Simulation summary

La2Y2Mg [C2/m]; r²SCAN; E_hull 90 meV per atom; cohesive energy per atom 3.53 eV atom⁻¹; electronic DOS g(E_F) 1.03 per eV per atom; γ_bare 12.10 mJ/(mol K²); mass per unit volume 4.77 g/cc
CoCuSn4 [C2/c]; r²SCAN; E_hull 137 meV per atom; cohesive energy per atom 3.47 eV atom⁻¹; electronic DOS g(E_F) 0.37 per eV per atom; γ_bare 5.28 mJ/(mol K²); mass per unit volume 7.74 g/cc; formation enthalpy with spin-orbit coupling 0.140 eV atom⁻¹
Mn3N [P6322]; r2SCAN, harmonic; r2SCAN vibrational entropy at 298 K 100.0 J/(mol K); max. phonon frequency at q = 0 (r2SCAN, without NAC) 555 cm-1; frequency of the leading phonon instability in r²SCAN (negative, 0 if no mode is unstable) 0 cm-1; r2SCAN frequency of the lowest optical mode at Γ (negative values denote imaginary frequencies) 127 cm-1; r2SCAN phonon frequency averaged over all modes 258 cm-1; E_ZPE (r2SCAN) 48.0 meV per atom
VMnFeGa [F-43m]; PBEsol+DMFT; γ_el 17.540 mJ/(mol K²)
ScZr8Co9Ni3Sn9 [P31m], double counting: fixed, bands: r2scan, kelvin: 600; r2SCAN+DMFT at 600 K with a fixed double counting; share of the density of states projected onto magnetic ions at the poorer gap edge in dynamical mean-field theory (0 if there is no gap or a wide band sets it) 0.00 %; electronic heat capacity coefficient by DMFT 144 mJ/(mol K²)
cubic perovskite BaRuO3 [Pm-3m]; r²SCAN; E_hull 31 meV per atom; cohesive energy per atom 5.39 eV atom⁻¹; electronic DOS g(E_F) 0.25 per eV per atom; γ_bare 2.90 mJ/(mol K²); mass per unit volume 7.35 g/cc
Ca2Ta2O7 [Fd-3m]; r²SCAN; vibrational contribution to the entropy at 50 K 16 J/(mol K); vibrational contribution to the entropy at 100 K 60 J/(mol K); vibrational contribution to the entropy at 200 K 154 J/(mol K); vibrational contribution to the entropy at 298 K 232 J/(mol K); vibrational contribution to the entropy at 600 K 398 J/(mol K); vibrational contribution to the entropy at 1000 K 532 J/(mol K)
C11b Cr2Al [I4/mmm], -2% uniaxial strain along [100]; PBEsol+DMFT; γ_el 9.318 mJ/(mol K²)
Ag5SF5 [C2/m]; r²SCAN; E_hull 57 meV per atom; cohesive energy per atom 3.01 eV atom⁻¹; electronic DOS g(E_F) 0.43 per eV per atom; γ_bare 11.3 mJ/(mol K²); mass per unit volume 6.26 g/cc
Cs3Ce3PuSe8 [R-3m]; r2SCAN+rVV10; E_hull 13 meV per atom; cohesive energy per atom 4.65 eV atom⁻¹; electronic DOS g(E_F) 1.09 per eV per atom; γ_bare 38.4 mJ/(mol K²); mass per unit volume 5.21 g/cc; formation enthalpy with spin-orbit coupling -1.936 eV atom⁻¹
anti-K2NiF4-type Ca4P2O; r²SCAN; S_298.15 204.40 J/(mol K)
PtNi2Cu3 [P3m1]; PBEsol+DMFT; γ_el 31.422 mJ/(mol K²)
HfV3C2As2 [P3m1]; r²SCAN; E_hull 53 meV per atom; cohesive energy per atom 5.88 eV atom⁻¹; electronic DOS g(E_F) 0.31 per eV per atom; γ_bare 5.76 mJ/(mol K²); mass per unit volume 8.24 g/cc; formation enthalpy with spin-orbit coupling -0.709 eV atom⁻¹
SrTaRuAs2 [I-4m2]; r²SCAN; E_hull 103 meV per atom; cohesive energy per atom 5.08 eV atom⁻¹; electronic DOS g(E_F) 0.52 per eV per atom; γ_bare 6.15 mJ/(mol K²); mass per unit volume 8.17 g/cc; formation enthalpy with spin-orbit coupling -0.729 eV atom⁻¹
VIr [C2/m]; PBEsol+DMFT; γ_el 6.734 mJ/(mol K²)
Cu3Sn with Bi on 5 of 10 Sn sites; r²SCAN (remark: it fails the test of stability); volume change on formation from the elements -9.45 %; Δ_fH 0.0999 eV/atom; reaction energy for formation from competing phases 0.1129 eV/atom
Ti2TaS6 [C2/m]; r2SCAN+rVV10; E_hull 10 meV per atom; cohesive energy per atom 5.48 eV atom⁻¹; electronic DOS g(E_F) 0.36 per eV per atom; γ_bare 7.56 mJ/(mol K²); mass per unit volume 4.36 g/cc; formation enthalpy with spin-orbit coupling -1.409 eV atom⁻¹
Lu3MoO [R-3c]; PBEsol+DMFT; γ_el 6.485 mJ/(mol K²)
Sr2MgPd3Sn4 [P-4m2]; r²SCAN; E_hull 47 meV per atom; cohesive energy per atom 3.73 eV atom⁻¹; electronic DOS g(E_F) 0.46 per eV per atom; γ_bare 10.9 mJ/(mol K²); mass per unit volume 6.87 g/cc; formation enthalpy with spin-orbit coupling -0.668 eV atom⁻¹
NiCr2O4 [Ima2]; r2SCAN+U; C_V,m at 50 K 9.8 J/(mol K); C_V,m at 100 K 37.8 J/(mol K); C_V,m at 200 K 93.8 J/(mol K); C_V,m at 298 K 126.7 J/(mol K); C_V,m at 600 K 160.3 J/(mol K); C_V,m at 1000 K 169.4 J/(mol K) [experiment: NiCr2O4 (I41/amd): heat capacity 141.6 J/(mol K) (polycrystal, 298.15 K, adiabatic calorimetry)]
CeMgGa [P-62m]; r²SCAN; E_hull 0.0 meV per atom; cohesive energy per atom 3.33 eV atom⁻¹; electronic DOS g(E_F) 0.14 per eV per atom; γ_bare 1.02 mJ/(mol K²); mass per unit volume 5.24 g/cc
Ba3Zn4 [Immm]; r2SCAN+rVV10, harmonic, at constant volume; r²SCAN-calculated harmonic lattice heat capacity C_v at 298 K 172.2 J/(mol K)
AlB2-type VB2, element: V; a learned potential, harmonic, at constant volume, without any electrons' part, on a structure that the potential relaxed and DFT didn't; harmonic heat capacity at 298 K by a learned potential 44.1 J/(mol K) [experiment: heat capacity 46.98 J/(mol K) (298 K)]
Rb4SnO4 [P-1]; r²SCAN; C_V,m at 50 K 85.5 J/(mol K); C_V,m at 100 K 139.5 J/(mol K); C_V,m at 200 K 181.8 J/(mol K); C_V,m at 298 K 199.8 J/(mol K); C_V,m at 600 K 216.9 J/(mol K); C_V,m at 1000 K 221.4 J/(mol K)
La3In7 [Cmmm]; r²SCAN; E_hull 55 meV per atom; cohesive energy per atom 3.45 eV atom⁻¹; electronic DOS g(E_F) 0.57 per eV per atom; γ_bare 13.5 mJ/(mol K²); mass per unit volume 7.31 g/cc
Mg3Rh3Zn2B [P-62m]; r²SCAN; E_hull 26 meV per atom; cohesive energy per atom 3.88 eV atom⁻¹; electronic DOS g(E_F) 0.23 per eV per atom; γ_bare 4.86 mJ/(mol K²); mass per unit volume 7.06 g/cc
Ti2TaAl3 [Cmmm]; PBEsol+DMFT; γ_el 10.284 mJ/(mol K²)
K4MnNp3Te8 [R-3m]; r2SCAN+rVV10; cohesive energy per atom 3.87 eV atom⁻¹; electronic DOS g(E_F) 0.15 per eV per atom; γ_bare 5.6 mJ/(mol K²); mass per unit volume 5.72 g/cc; formation enthalpy with spin-orbit coupling -1.218 eV atom⁻¹
CaLa2Ir2 [P4/mbm]; r²SCAN; E_hull 55 meV per atom; cohesive energy per atom 5.44 eV atom⁻¹; electronic DOS g(E_F) 0.36 per eV per atom; γ_bare 4.20 mJ/(mol K²); mass per unit volume 9.26 g/cc; formation enthalpy with spin-orbit coupling -0.564 eV atom⁻¹
C20H20F6PS12 [P1]; r2SCAN+rVV10; E_hull 146 meV per atom; cohesive energy per atom 4.48 eV atom⁻¹; electronic DOS g(E_F) 0.10 per eV per atom; γ_bare 14.2 mJ/(mol K²); mass per unit volume 1.86 g/cc
ordered TiTe1.5S0.5 [Pm]; r2SCAN+rVV10; E_hull 18 meV per atom; cohesive energy per atom 4.40 eV atom⁻¹; electronic DOS g(E_F) 0.31 per eV per atom; γ_bare 2.19 mJ/(mol K²); mass per unit volume 5.48 g/cc; formation enthalpy with spin-orbit coupling -0.996 eV atom⁻¹
CoSn [Pm-3m]; PBEsol+DMFT; γ_el 9.822 mJ/(mol K²)